First-principles data

SrAu2Al5 (Immm); r²SCAN; 5d orbital population per Au atom (occupied states) 9.6; centre of gravity of the occupied Au 5d states with respect to the Fermi energy -6.26 eV; 3p orbital population per Al atom (occupied states) 2.4; centre of gravity of the occupied Al 3p states with respect to the Fermi energy -3.82 eV
In2Sr6O (Fm-3m, no. 225); r²SCAN; reflectance dip wavelength 520 nm; reflectivity at the bottom of the spectral dip 43 %
CoAl (110)/LiF (001) interface; r²SCAN+rVV10 (remark: this method failed a lab check: a work of adhesion's change between two substrates); work of separation (WoS) 0.25 J/m^2; adhesion energy W_ad (capped at twice the metal's surface energy) 0.25 J/m^2; contact angle 155 deg
AsSe2 (C2/m, no. 12); HSE06 + spin-orbit coupling; σ/τ (undoped, 600 K) 0.00032 ×10¹⁸ per Ω m s; σ/τ (undoped, 900 K) 0.019 ×10¹⁸ per Ω m s
Ba2CaAl2As4 (C2/m), As vacancy, site 4i at 0.47 0 0.25; DD-RSH-CAM (remark: further charges may be stable); trap level E_t − E_v (+1/0) 0.89 eV; trap depth E_c − E_t (+1/0) 0.01 eV
Tb7MnBr12 (R-3); r²SCAN+rVV10; antiferromagnetic ordering temperature in the absence of 4f moments 19 K; molecular-field ordering temperature without the contribution of the 4f moments 26 K; paramagnetic Curie temperature θ_p with 4f moments omitted -26 K; spin-wave bandwidth 6.8 meV
ordered Mg0.5Zn0.5Se (R3m, no. 160), Al_Mg; r²SCAN+rVV10 with HSE06 band edges; trap level E_t − E_v (+1/0) 2.73 eV; trap depth E_c − E_t (+1/0) 0.04 eV
α-Ga2O3 (11-20) covered by IrGe; r²SCAN; interfacial energy σ 0.69 J/m^2
RuMnAs (10-10) (P-62m, no. 189), terminated by Mn over As; r²SCAN; outward relaxation of surface Mn atoms relative to the slab center -0.17 Å
Cu3As (Pm-3m, no. 221); SOGGA11; V/N 25.2 Å³/atom [experiment: Cu3As (P-3c1): volume 13.48 Å³/atom (diffraction)]
AlNaRb2Cl6 (Fm-3m, no. 225); PET-OMat-S+D3(BJ) (machine-learned potential); V/N 25.7 Å³/atom
LiMnAlF6 (P321); r²SCAN+U; shear modulus of elasticity 35 GPa; modulus of elasticity 92 GPa
δ-MoN (P63mc, no. 186); PBE; rigidity modulus μ of the isotropic aggregate 211 GPa; E (polycrystalline average) 522 GPa; isotropic Poisson's ratio 0.238; elastic constant C11 534 GPa; elastic constant C12 185 GPa; elastic constant C13 217 GPa [experiment: shear modulus 190 GPa (ultrasonic sound velocities)]
SnSi3CGe3 (R3m, no. 160), Ga_Sn, substitution level 1/4; HSE06; average DOS within approximately ±0.4 eV of the Fermi level 0.097 states/eV per atom
PdSr2F6 (Cmce, no. 64); r²SCAN; highest phonon frequency ω_max 569 1/cm; highest Γ-point LO phonon wavenumber 569 1/cm; average phonon frequency ⟨ω⟩ 236 1/cm; Debye temperature from the mean lattice vibrational frequency 452 K; width of the widest forbidden frequency range between phonon bands 56 1/cm; ZPE 43.8 meV/atom
Fe2MnAl (F-43m); r²SCAN; 3d orbital population per Fe atom (occupied states) 6.8; centre of gravity of the occupied Fe 3d states with respect to the Fermi energy -2.30 eV; 3d orbital population per Mn atom (occupied states) 5.8; centre of gravity of the occupied Mn 3d states with respect to the Fermi energy -2.51 eV; 3p orbital population per Al atom (occupied states) 2.8; centre of gravity of the occupied Al 3p states with respect to the Fermi energy -3.48 eV
BiSnCa (Cmcm, no. 63); r²SCAN+rVV10; DOS at E_F 0.50 per eV per atom
PtNb2Hf (P42/mmc, no. 131); PBEsol; elastic constant C33 359.7 GPa; elastic constant C44 69.92 GPa; Hill-averaged Poisson ratio 0.299; polycrystalline P-wave velocity 4.965 km s⁻¹; transverse elastic wave velocity in the polycrystal 2.657 km s⁻¹; θ_D from elastic constants 339.9 K
BaMgGe (P63/mmc); r²SCAN shifted to the HSE06 gap; refractive index in the long-wavelength limit 4.28; high-frequency relative permittivity 18.3; refractive index at 589 nm 3.22; birefringence in the long-wavelength limit 0.050; refractive-index anisotropy at 589 nm 0.309; lowest photon energy with direct absorption coefficient α_dir ≥ 1 μm⁻¹ 0.45 eV
InNi2FeN (P4/mmm, no. 123); r²SCAN + spin-orbit coupling; μ₀M_spin 0.46 T
Ca5Sb3 (P63/mcm, no. 193); r²SCAN+rVV10; root mean square atomic displacement (Ca, ∥ c, 298 K) 0.149 Å; r.m.s. amplitude of thermal vibration of Ca transverse to the c-axis at T = 298 K 0.104 Å; root mean square atomic displacement (Sb, ∥ c, 298 K) 0.117 Å; r.m.s. amplitude of thermal vibration of Sb transverse to the c-axis at T = 298 K 0.086 Å
SnAuCa2 (Amm2, no. 38); r²SCAN; reflectance dip wavelength 510 nm; reflectivity at the bottom of the spectral dip 42 %
GaSr2AsN (P21/m, no. 11); r²SCAN; worst-axis ρ_0λ 149 ×10⁻¹⁶ Ω m²; transport spin polarisation -11 %
NbAlO4 (Pbcn, no. 60), calculated at 600 K; r²SCAN; lattice thermal conductivity κ_L of an individual 100 nm crystallite along the a axis 3.7 W/m-K; grain-interior phonon thermal conductivity parallel to b at 100 nm grain size 2.3 W/m-K; grain-interior phonon thermal conductivity parallel to c at 100 nm grain size 3.8 W/m-K